First-principles data

Q: What does r²SCAN+rVV10 give for GaMnSe4Tl2 (space group I-4)?
A: The enthalpy of formation is -0.60 eV per atom.

Q: What does DFT (r2SCAN) give for LiAlSi (space group F-43m)?
A: The net magnetization is 0.00 μB/atom.

In the lab, PbVO3 (P4mm) shows a volume of 13.45 Å³/atom (90 K, diffraction).
Task: estimate the DFT (r2SCAN) result for cubic PbVO3 (space group Pm-3m).
Answer: V/N 11.6 A^3/atom

Q: What does DFT (r2SCAN) give for C15 LaPt2 (space group Fd-3m)?
A: The λ_dip (reflectance) is 520 nm and the reflectance R(λ_dip) is 50 %.

Measurements on CsMnCl3 (CsMnCl3 I (rhombohedral, 9-layer), R-3m) find a density of 3.49 g/cm³ (X-ray density).
Q: What does r²SCAN+U+rVV10 give for cubic cesium manganese chloride?
A: The modulus of rigidity is 21.8 GPa, the modulus of elasticity is 54.8 GPa, the Poisson's ratio is 0.26, the ρ is 3.70 g cm⁻³, the inverse volume compressibility is 37.7 GPa and the universal anisotropic index is 0.00.

Q: What does DFT (r2SCAN) give for CGaY3 (space group Pm-3m)?
A: The modulus of rigidity is 71 GPa and the modulus of elasticity is 167 GPa.

Q: What does DFT-PBEsol give for CaCl2I2Rb2 (space group I4/mmm)?
A: The elastic-constant Debye temperature TD is 151.9 K.

Task: estimate the r²SCAN+U result for In2Ni2O7(1 1 0) surface (space group Fd-3m) (non-spin-polarized).
Answer: vacuum work function 4.78 eV

Task: estimate the DFT (r2SCAN) result for GaPt12Y3 (space group P4/mmm).
Answer: computed band gap including spin-orbit coupling 0.00 eV

Task: estimate the r²SCAN+rVV10 result for amorphous Ge41Se59 (remark: a learned potential made the glass).
Answer: mass density 4.482 g cm⁻³, modulus of elasticity 21.218 GPa, mean coordination number ⟨r⟩ 2.790, mean bond distance 2.423 angstrom and formation energy per atom -0.171 eV per atom

Task: estimate the DFT (r2SCAN) result for Pd6ScSi4 (space group P-6m2).
Answer: bulk modulus K 176 GPa

Task: estimate the DFT (r2SCAN) result for F4La2Se (space group P42/mnm).
Answer: energy spacing of the two uppermost valence bands 0.00 eV